Simulation summary

Ca2N2S [C2/c], +1.6% uniaxial strain along [010] | DFT-r2SCAN | lowest optical phonon at the zone centre (negative if imaginary): 92.89 cm⁻¹
Sc2TlIO8 [Cmmm] | r²SCAN shifted to the HSE06 gap | refractive index at 589 nm (along a): 2.14 | refractive index at 589 nm (along b): 1.97 | refractive index at 589 nm (along c): 2.11
BiTlCl4 [C2/c] | r²SCAN+rVV10 | energy above hull: 64 meV/atom | cohesive energy: 2.89 eV/atom | density: 4.73 g/cm³ | formation energy with spin-orbit coupling: -1.094 eV/atom
Zn6AuPd [P4/mmm] | DFT-r2SCAN | absorption of a small sphere in water (400 to 700 nm): 15 μm²/μm³ | absorption of a small sphere in water (700 to 1350 nm): 2.4 μm²/μm³
rock-salt titanium carbide, -1% uniaxial strain along [111] | HISS | calculated band gap: 0.00 eV
Li2SiO3 (lithium metasilicate) [Cmc21], at 300 K | DFT-r2SCAN | lattice thermal conductivity within one 100 nm grain (a): 6.8 W/(m K) | lattice thermal conductivity within one 100 nm grain (b): 8.0 W/(m K) | lattice thermal conductivity within one 100 nm grain (c): 10 W/(m K)
Au2CoLa6N [P21/c] | DFT-r2SCAN | calculated band gap with spin-orbit coupling: 0.00 eV
Mo2P (dimolybdenum phosphide) [P21/m] | DFT-r2SCAN | nearest neighbours (Mo–P): 2.40 Å
Lu3Y deposited on HfO2 | r²SCAN with HSE06 band edges (remark: a learned potential made the glass; doubtful) | hole barrier: 4.49 eV
Cr3Si-type HgZr3 | DFT-r2SCAN | interband ε2 (3 eV): 10 | interband ε2 (5 eV): 7.3
Fe21Mn2B6 [Fm-3m] | DFT-r2SCAN | log moment slope with log volume: 1.01
Sm3RbF10 [Fm-3m] | DFT-r2SCAN | static permittivity: 8.5
Ca3CTe [Pm-3m] | r²SCAN+rVV10 | volume: 24.8 Å³ per atom
NbCo2B [P21/c], (001) surface, ending in Nb over B | DFT-r2SCAN | moment within spheres of topmost atoms (Co): 1.43 μB
Ga2InPSb2 [P3m1], at 2 GPa | DFT-PBEsol | density of states within about 0.2 eV of the Fermi level: 0.090 states/eV per atom
zinc aluminate spinel [Fd-3m] | PET-OMat, Reuss's bound at 300 K, on a structure that the potential relaxed and DFT didn't | bulk modulus: 182 GPa [expt.: bulk modulus 201.7 GPa (normal spinel, high-pressure powder X-ray diffraction)]